Simulation summary

Crystal  Symmetry  System  lab value  Functional  Average volume per atom [Å3/atom]
BaSr$_{3}$O$_{4}$  Pm$\bar{3}$m, cubic  -  -  rigid-ion Morse (force field)  18.0
fluorite-type CoSi2  Fm-3m  -1% uniaxial strain along [001]  unstrained CoSi2 (Fm-3m): volume 12.87 Å³/atom (diffraction)  optB88-vdW  12.9
baria  Cmcm, orthorhombic  -  -  r2SCAN meta-GGA  22.8
magnesium monoxide  Fm$\bar{3}$m, cubic  -  volume 9.34 Å³/atom (diffraction)  DFT (PBE)  9.8